Computed values

GW (G₀W₀@r²SCAN) run on delafossite ScCuO2 in R-3m, #166, under biaxial strain of +4.5% in the (0001) plane, other dimensions fixed finished: theoretical direct band gap = 3.469 eV; vs lab value: unstrained ScCuO2 (3-layer polytype, R-3m): optical gap = 3.88 eV (powder, UV-vis absorption spectra)
DFT (LDA) run on rhombohedral LiNbO3 in R3c, #161, +2.4% axial strain in the [0001] direction finished: theoretical direct band gap = 3.579 eV; vs lab value: unstrained LiNbO3 (R3c): smallest direct gap = 3.9 eV (single crystal, 298 K, direct transition)